First-principles data

Task: estimate the PW91 result for digold sulfide (space group Pn-3m, #224).
Answer: atomic volume 26 Å^3/atom
When it is measured, the volume is 21.09 Å³/atom (diffraction).

Task: estimate the MS2 result for LiBaAs (space group P-6m2, #187).
Answer: atomic volume 27 Å^3/atom

Task: estimate the GFN1-xTB (tight binding) result for CaF2-type cobalt disilicide (+0.75% [001] uniaxial strain).
Answer: atomic volume 14 Å^3/atom
In the lab, unstrained CoSi2 (Fm-3m) shows a volume of 12.87 Å³/atom (diffraction).

Q: What does r²SCAN give for Ba3Fe7O12(BO3) (space group R3, #146)?
A: The atomic volume is 14 Å^3/atom.

Task: estimate the r²SCAN result for BaSi7P10 (space group P1).
Answer: atomic volume 21 Å^3/atom

Q: What does r2SCAN+rVV10 give for PdSeS (space group P2_12_12_1, #19)?
A: The atomic volume is 21 Å^3/atom.

Q: What does PBE+D3 give for aluminium arsenide (under 6 GPa pressure)?
A: The atomic volume is 22 Å^3/atom.
In experiments on AlAs (F-43m) at ambient pressure, the volume is 22.67 Å³/atom (diffraction).

Q: What does GGA-PBE give for rock-salt lead monoselenide?
A: The atomic volume is 30 Å^3/atom.
In experiments on it, the volume is 28.45 Å³/atom (120 K, diffraction).

Q: What does GGA-PBEsol give for fcc vanadium dihydride?
A: The atomic volume is 6 Å^3/atom.
Experiment gives it a volume of 6.49 Å³/atom (diffraction).

Q: What does r2SCAN+rVV10 give for SrInGe (space group Pnma, #62)?
A: The atomic volume is 27 Å^3/atom.

Q: What does PET-OMAD-S+D3(BJ) (machine-learned potential) give for LaYGeI2 (space group R3m, #160) (biaxially strained by +3% in the (0001) plane)?
A: The atomic volume is 33 Å^3/atom.

Task: estimate the GGA-PBE result for CaGaSiH (space group P3m1, #156).
Answer: atomic volume 17 Å^3/atom
In experiments on it, the volume is 17.26 Å³/atom (diffraction).

Q: What does r2SCAN+rVV10 give for delta-HAlO2 (space group Pmn2_1, #31) (biaxially strained by -1.5% in the (001) plane)?
A: The atomic volume is 7 Å^3/atom.
Measurements on unstrained HAlO2 (Pmn21) find a volume of 7.05 Å³/atom (diffraction).

Task: estimate the PET-OMAD-S (machine-learned potential) result for BaAlSi (space group P-6m2, #187).
Answer: atomic volume 27 Å^3/atom

Task: estimate the r²SCAN result for LiBa3Tb8Pd4O20 (space group P1, #1).
Answer: atomic volume 14 Å^3/atom

Task: estimate the r²SCAN result for Ta2W2Al11 (space group C2/m).
Answer: atomic volume 15 Å^3/atom

Q: What does PET-MAD-S 1.6 (machine-learned potential) give for La3CdHg2 (space group P-3m1)?
A: The atomic volume is 30 Å^3/atom.

Task: estimate the r2SCAN+U result for SrLa3ZnNiO8 (space group Cm).
Answer: atomic volume 13 Å^3/atom

Q: What does GGA-PBE give for Lu2HfO4Br2 (space group I4/mmm)?
A: The atomic volume is 19 Å^3/atom.

Q: What does GGA-PBE give for EuAuSb (space group P6_3/mmc, #194)?
A: The atomic volume is 27 Å^3/atom.
In the lab, it shows a volume of 26.70 Å³/atom (diffraction).

Task: estimate the r2SCAN+rVV10 result for lithium tetrafluoroaurate (space group I4/mcm, #140).
Answer: atomic volume 12 Å^3/atom
Measurements on LiAuF4 (C2/c) find a volume of 12.22 Å³/atom (diffraction).

Q: What does r²SCAN give for Ba3Ta2O7 (space group I4/mmm, #139)?
A: The atomic volume is 15 Å^3/atom.

Q: What does r²SCAN give for CsLiY2O4 (space group R-3m, #166)?
A: The atomic volume is 15 Å^3/atom.

Q: What does optB86b-vdW give for tin(II) oxide (space group Pmc2_1, #26)?
A: The atomic volume is 19 Å^3/atom.
When SnO (P4/nmm) is measured, the volume is 17.48 Å³/atom (diffraction).

Q: What does r2SCAN+D4 give for (N2S3)(AsF6)2 (space group P1, #1)?
A: The atomic volume is 14 Å^3/atom.

Q: What does r²SCAN give for Cu2ZnZrTe4 (space group P-42m)?
A: The atomic volume is 28 Å^3/atom.

Q: What does r²SCAN give for LuRh2Ge2 (space group I4/mmm, #139)?
A: The atomic volume is 17 Å^3/atom.

Q: What does r²SCAN give for KPt4P (space group P-1)?
A: The atomic volume is 26 Å^3/atom.

Q: What does r2SCAN+rVV10 give for Sr3NbSb3O (space group Pnma)?
A: The atomic volume is 32 Å^3/atom.

Q: What does GGA-PBEsol give for lithium tetrahydrogallate (space group Cmcm, #63)?
A: The atomic volume is 11 Å^3/atom.

Task: estimate the r²SCAN result for Pb2CdSTe2 (space group P-3m1, #164).
Answer: atomic volume 30 Å^3/atom

Task: estimate the r2SCAN+rVV10 result for LiGeBr3 (space group R3c, #161).
Answer: atomic volume 28 Å^3/atom